Computed values

Calculations on Rb2GeTeO6 (R3) with HSE06 yield a computed band gap of 4.61 eV.
With an optimally tuned hybrid, we obtain for bixbyite Dy2O3 (remark: 4f levels left out) a computed band gap of 6.35 eV. In the lab, it shows a band gap of 4.9 eV (optical edge).
With HSE06, we obtain for AgRb2CsS2 (Pnnm) a computed band gap of 3.31 eV.
With r2SCAN, we obtain for In5Pd7 (P-1) a computed band gap of 0.00 eV.
Calculations on C26H24N2O6 (P-1) with HSE06 yield a computed band gap of 2.70 eV.
Calculations on Cs3BrCl2 (P-3m1) with HSE06 yield a computed band gap of 5.80 eV.
With HSE06, we obtain for Ca5B3O9F (Cm) (+6.75% shear strain between [100] and [010]) a computed band gap of 6.10 eV.
Calculations on CuLaS2 (Pnma) with HSE06 yield a computed band gap of 2.64 eV.
With HSE06+D3, we obtain for SrN6 (Fddd) a computed band gap of 5.01 eV.
With HSE06, we obtain for Li4Al3Ge3O12I (P-43n) a computed band gap of 4.63 eV.
Calculations on orthorhombic ZrPbO3 with GW (G0W0 from r2SCAN) yield a computed band gap of 4.20 eV.
Calculations on C11H13N5 (C2/c) with HSE06 yield a computed band gap of 3.42 eV.
With HSE06, we obtain for AlFeO4 (I41md) a computed band gap of 0.51 eV.
Calculations on Ga7InTe2Se6 (P3m1) (pressure: 4 GPa) with HSE06+D3(BJ) yield a computed band gap of 0.54 eV.
Calculations on alpha-Ti (+1% (11-20) biaxial strain, out-of-plane dimension fixed) with r2SCAN-L yield a computed band gap of 0.00 eV. Experimentally, unstrained Ti (P63/mmc) has a band gap of 0 eV (a metal, no gap).
With HSE06, we obtain for C18H22CuN4O6 (P-1) a computed band gap of 4.02 eV.
Calculations on Ga4PAsSb2 (Pmm2) (under uniaxial strain of +1.5% in the [010] direction, other dimensions fixed) with HSE06 yield a computed band gap of 0.58 eV.
Calculations on Mo2Cr2C3 (C2/m) (+0.75% uniaxial strain along [010]) with OFR2 yield a computed band gap of 0.00 eV.
With r2SCAN, we obtain for ZnAu2Ba2 (C2/m) (-0.8% (001) biaxial strain) a computed band gap of 0.00 eV.
Calculations on ThCN (C2/m) with HSE06 yield a computed band gap of 2.39 eV.
Calculations on cubic Ta2CaO6 with HSE06 yield a computed band gap of 3.99 eV. When Ta2CaO6 (phase not stated) is measured, the band gap is 4.0 eV.
Calculations on Al3Ti4Si (P4/mmm) with r2SCAN yield a computed band gap of 0.00 eV.
Calculations on DyNaS2 (R-3m) with HSE06 yield a computed band gap of 0.00 eV.
With r2SCAN, we obtain for PdEuTeO6 (P312) a computed band gap of 0.00 eV.
With HSE06, we obtain for TiSr2O4 (P21/c) a computed band gap of 5.86 eV. As measured, TiSr2O4 (I4/mmm) has a band gap of 3.52 eV (powder, 295 K, diffuse reflectance).
With HSE12, we obtain for the AlInAsSb(100) surface (Pmn21) (15.1 Å thick layer) a computed band gap of 1.78 eV.
With PBE0@PBE, we obtain for Cd3Zn3S2Te4 (Pm) a computed band gap of 1.72 eV.
Calculations on In2Ni3 (P-3m1) with PBEsol+SOC yield a computed band gap of 0.00 eV.
Calculations on Cu3Cr (Pm-3m) with LAK (remark: not the ground state) yield a computed band gap of 0.00 eV.
With HSE06, we obtain for InCu2BS4 (I-4) a computed band gap of 2.44 eV.
Calculations on monoclinic NiTmO3 with HSE06 (remark: 4f levels left out) yield a computed band gap of 1.22 eV.
With HSE06, we obtain for MgLaRbBr6 (P-31c) a computed band gap of 5.48 eV.